{"compound": "Cu2HgSnS4", "space_group": "Pmn21, no. 31", "system": "arsenic at the sulfur position (site 3 of 3), doped with 12.5% arsenic", "method": "HSE", "theoretical widest gap near the Fermi level [eV]": 0.465, "theoretical gap between filled and empty levels [eV]": 0.000, "measured": "undoped Cu2HgSnS4 (I-42m): band gap = 0.9 eV (powder, diffuse reflectance)"}
{"compound": "VMoS2Te2", "space_group": "R3m, no. 160", "system": "lattice parameters set to WMoS2Te2 values", "method": "r²SCAN+D3(BJ)", "mean distance to the nearest neighbour [Å]": 2.491, "mean distance from the V site to its 6 nearest neighbours [Å]": 2.521}